Experimental results

LiI (rock-salt, Fm-3m, Z = 4) | measured | unit cell volume 221.4 Å³
CeCO3F (bastnaesite, P-62c, Z = 6) | measured | unit cell volume 433.5 Å³
Nb2Se3 (P21/m, Z = 2, diffraction) | measured | unit cell volume 200.2 Å³
PbSe (Fm-3m, 8 atoms per cell, powder, X-ray diffraction) | measured | unit cell volume 231.5 Å³